First-principles data

r2SCAN meta-GGA run on barium titanium iridium oxide Ba₄TiIrO₈ (Cmmm) finished: maximum sphere-projected spin moment = 0.45 μ_B
r²SCAN with spin–orbit coupling run on barium titanium selenide Ba₂TiSe₄ (P2₁/m) finished: valence-band spin splitting Δv = 0.00 meV, valence-band spin-splitting coefficient α = 0.00 eV Å, spin splitting of the conduction band = 0.00 meV, spin-splitting strength α in the conduction band = 0.00 eV Å
r2SCAN meta-GGA run on Al₂CTe (I-42d) (remark: signs depend on the cell's orientation) finished: piezoelectric constant d14 = 1.6 pC/N, piezoelectric constant d36 = 4.4 pC/N
r²SCAN+rVV10 run on Al₂O₃(0001) (R-3c)/Bi₂Se₃(0001) (R-3m) finished: work of separation (WoS) = 0.397 J/m^2, minimum distance across the interface d_min = 2.73 Å, interface dipole Δ = 0.396 eV
optB86b-vdW run on Mg₃Bi₄ intermetallic (R-3m) finished: calculated density = 6.39 g/cm3, DOS at EF = 0.18 per eV per atom
HSE06 hybrid DFT run on In5P2As3 (Cm), at 6 GPa finished: lowest ω_opt(Γ) (< 0 if imaginary) = 46.68 cm⁻¹
r²SCAN+rVV10 run on Y2TeS2 (P-3m1) finished: ΔE(VB1–VB2) = 0.26 eV
r²SCAN+U run on Sr3V1.5Ti0.5O7 (I4/mmm), random alloy finished: heat of mixing = -7.5 meV atom⁻¹, mixing enthalpy interaction parameter = -0.240 eV per shared site, calculated density = 5.19 g/cm3, (V − V_Vegard)/V_Vegard = 0.0 %
DFT-LDA run on BInSb₂ (P-4m2), uniaxial strain ε = -1.6% along [001] finished: electronic DOS in a window of about ±0.2 eV centered on the Fermi energy = 0.100 states/eV per atom, strain energy = 1.462 meV atom⁻¹, σ (uniaxial, tension positive) = -1.257 GPa
r2SCAN meta-GGA run on Mg2Rh3Zn (Cmmm) finished: ρλ along the worst axis = 9.37 ×10⁻¹⁶ Ω m²
HSE06 hybrid DFT run on β-chromium orthophosphate (Cmcm) finished: size of the largest magnetic moment inside any chromium atomic sphere = 2.44 μ_B; vs lab value: ordered moment = 2.55 μB (for Cr, 5 K, powder neutron diffraction)
r2SCAN meta-GGA run on silver chromium hafnium sulfide AgCrHfS₄ (P2/m) finished: Bader volume averaged over Ag sites = 18.6 Å³, Bader volume averaged over Cr sites = 9.7 Å³, Bader volume averaged over Hf sites = 12.0 Å³, Bader volume averaged over S sites = 25.5 Å³
PET-OMat-S (machine-learned potential) run on vanadium thallium fluoride VTl₂F₄ (I4/mmm) finished: isotropic shear modulus μ (Hill approximation) = 9.12 GPa, aggregate Young's modulus Y (VRH) = 25.47 GPa, elastic tensor component C11 = 93.08 GPa, elastic tensor component C12 = 22.65 GPa, elastic tensor component C13 = 24.36 GPa, elastic tensor component C33 = 52.14 GPa
r2SCAN meta-GGA run on Ba12Hf6Zr5TiO36 (P4/mmm) finished: calculated density = 7.23 g/cm3, energy relative to competing phases = 3 meV atom⁻¹, atomization energy per atom = 6.91 eV atom⁻¹
r2SCAN meta-GGA run on AlGaMgSe₃Te (P1) (remark: signs depend on the cell's orientation) finished: second harmonic generation (SHG) coefficient d14 = -24.3 pm/V, second harmonic generation (SHG) coefficient d11 = -6.82 pm/V, second harmonic generation (SHG) coefficient d13 = -6.21 pm/V, second harmonic generation (SHG) coefficient d32 = -5.35 pm/V, second harmonic generation (SHG) coefficient d23 = 4.96 pm/V, second harmonic generation (SHG) coefficient d33 = -3.47 pm/V
r²SCAN shifted to the HSE06 gap run on strontium titanium osmium oxide SrTiOsO₆ (C2) finished: computed optical absorption onset relative to Eg = 0.09 eV, direct absorption edge (α = 10 μm⁻¹) = 2.49 eV, α_direct at λ = 589 nm = 4.6 per μm, ideal PCE at 0.5 μm absorber thickness (direct transitions only) = 22.5 %
r²SCAN with HSE06 band edges run on calcium copper nitride CaCuN (P4₂/mmc), vacancy on the N sublattice (V_N) finished: 300 K emission peak width (FWHM) for capture of a VBM hole by the 0 charge state = 0.25 eV
r2SCAN meta-GGA run on Ga₈P₅Sb₃ (R3), neutral vacancy on the Ga sublattice (V_Ga) (next to 2 P and 2 Sb), calculated in a cell of 32 atoms finished: mean outward displacement of first-shell atoms from the defect site = -0.109 Å, largest displacement of a host atom = 0.403 Å
r2SCAN meta-GGA run on lithium cadmium ruthenium fluoride LiCdRuF₆ (P-31c) finished: formation energy relative to the convex hull = 30 meV atom⁻¹, atomization energy per atom = 3.94 eV atom⁻¹, calculated density = 4.97 g/cm3
r²SCAN+rVV10 run on francium potassium indium arsenide Fr₂KInAs₂ (Ibam) finished: electric field gradient Vzz at Fr = -17.8 ×10²¹ V/m², asymmetry parameter of the electric field gradient at Fr = 0.52, electric field gradient Vzz at K = -2.91 ×10²¹ V/m², asymmetry parameter of the electric field gradient at K = 0.76, abs(CQ) for K = 4.25 MHz, highest NQR transition frequency for K = 2.32 MHz
r2SCAN meta-GGA run on TaNi₄Pd intermetallic (F-43m) finished: net spin moment = 0.1 Bohr magnetons per atom
r²SCAN with spin–orbit coupling run on sodium hexanitritoiridate(III) (R-3m), electrons (remark: The electrons are so heavy that they may hop rather than move in bands, which the calculation assumes) finished: S (600 K, doping 1e+18 cm⁻³) = -808 uV/K, S (600 K, doping 1e+19 cm⁻³) = -609 uV/K, S (600 K, doping 1e+20 cm⁻³) = -410 uV/K, S (600 K, doping 1e+21 cm⁻³) = -208 uV/K
r2SCAN meta-GGA run on TiMo₅ intermetallic (C2/m) finished: unscreened Drude plasma energy = 6.22 eV, smallest principal Drude plasma energy ħω_p = 6.06 eV, lowest plasmon energy ħω_pl = 11.13 eV, quasi-static Q_LSPR (−ε1/ε2) at 633 nm = 0.04, solar-weighted absorptance of an optically thick sample = 33 %, daylight transmittance of a 10 nm film = 14 %
r2SCAN meta-GGA run on chalcopyrite silver thioaluminate (remark: signs depend on the cell's orientation) finished: piezoelectric constant d14 = 13.5 pC/N, piezoelectric constant d36 = 4.9 pC/N